DFT results

Q: What does DFT-LDA give for hcp Tc in P63/mmc?
A: The density of states within about 0.2 eV of the Fermi level is 0.952 states/eV per atom and the mean Fermi velocity is 5.328 10⁵ m/s.

Q: What does DFT (PBE) give for Ni2BeSi in Fm-3m?
A: The density is 6.36 g/cm³, the energy above competing phases is -38 meV/atom, the cohesive energy is 4.97 eV/atom and the states at Fermi level is 0.42 per eV per atom.

Q: What does DFT (PBEsol) give for trigonal HfMoC in P3m1 (remark: without LO-TO splitting)?
A: The highest zone-center phonon frequency is 632 cm-1.

Task: estimate the PBE+D3(BJ) result for an atomically thin sheet of vulcanite (CuTe) (1 monolayer).
Answer: cleavage energy 0.6 J/m2

Q: What does r2SCAN+rVV10 give for orthorhombic Zn4Si2O7(OH)2·H2O in Imm2?
A: The formation energy is -1.9 eV/atom.
Experimentally, it has a formation enthalpy of -3865 kJ/mol for Zn4Si2H4O10 (298.15 K, melt solution calorimetry).

Q: What does r2SCAN meta-GGA give for tetragonal BaZn2Sn2 in P4/nmm?
A: The share of sunlight that a flat surface absorbs is 42 %, the plasmonic quality −ε1/ε2 at 532 nm is 0.00, the reflectance at 532 nm is 57 %, the transmittance of daylight through a film 10 nm thick is 18 % and the contrast of the reflectance between polarisations at 532 nm is 1 points.

Task: estimate the r2SCAN meta-GGA result for LaRh6Si4 in P-6m2.
Answer: density 8.89 g/cm³, energy above competing phases -26 meV/atom, cohesive energy 6.05 eV/atom and states at Fermi level 0.31 per eV per atom

Q: What does HSE06 hybrid DFT give for orthorhombic Ca4SiSBr2 in Imma?
A: The calculated band gap is 0.5 eV.

Q: What does r2SCAN meta-GGA give for cubic LaMg2In in Fm-3m?
A: The formation energy is -0.3 eV/atom.

Task: estimate the r2SCAN+U result for monoclinic Y2CuTiO6 in P21/c.
Answer: density 5.59 g/cm³ and energy above competing phases 36 meV/atom

Task: estimate the r2SCAN meta-GGA result for L12 Ni3Pt.
Answer: density 12.96 g/cm³, energy above competing phases -10 meV/atom, cohesive energy 5.00 eV/atom and states at Fermi level 1.29 per eV per atom

Q: What does DD-r2SCANH with spin-orbit coupling give for La2MnH7 in R-3m?
A: The calculated band gap is 2.7 eV.

Q: What does PW91 give for hcp Sc (-4.5% axial strain in the [0001] direction) (remark: without LO-TO splitting)?
A: The highest zone-center phonon frequency is 263 cm-1.
Experiment gives unstrained Sc (P63/mmc) a highest zone-centre phonon of 230.5 cm⁻¹ (inelastic neutron scattering).

Q: What does HSE06 hybrid DFT give for orthorhombic CaMg2CdS4 in Pmn21?
A: The calculated least direct gap is 3.86 eV, the density is 2.70 g/cm³ and the energy above competing phases is 82 meV/atom.

Q: What does r2SCANh give for rhombohedral PbGeF6 in R-3m?
A: The calculated band gap is 7.1 eV.

Task: estimate the DFT (PBEsol) result for CuAu-I GaAlAs2.
Answer: lowest optical phonon at the zone centre (negative if imaginary) 81.19 cm⁻¹

Task: estimate the DFT (PBEsol) result for L10 PtMn (remark: not the ground state).
Answer: net magnetic moment 2.2 μB/atom

Task: estimate the LAK result for TaMo3 in P4/mmm (on the lattice of WMo3) (remark: doubtful).
Answer: density of states within about 0.2 eV of the Fermi level 0.457 states/eV per atom

Task: estimate the TPSS result for rock-salt ZrB in Fm-3m.
Answer: volume 15 Å³/atom

Q: What does r2SCAN meta-GGA give for tetragonal Hf2ReIr in P4/mmm?
A: The net magnetic moment is 0.0 μB/atom.

Q: What does r2SCAN+rVV10 give for 2H-SnS2?
A: The volume is 23 Å³/atom.

Q: What does DFT-LDA give for half-Heusler TiNiSi (+2.4% axial strain in the [001] direction)?
A: The calculated smallest direct gap is 1.129 eV.

Task: estimate the r2SCAN meta-GGA result for orthorhombic YHfSn in Pnma.
Answer: shear modulus 46 GPa and Young's modulus 117 GPa

Q: What does r2SCAN meta-GGA give for BiCd2O2(AsO4) in Cmc21?
A: The hole mass in the heaviest direction is 36.99 mₑ, the holes' distance to the next band at their edge is 0.08 eV, the electrons' least distance to the next band, among the states near their edge is 1.22 eV, the holes' least distance to the next band, among the states near their edge is 0.00 eV, the distance from the electrons' edge to the other spin's is 0.00 eV and the distance from the holes' edge to the other spin's is 0.00 eV.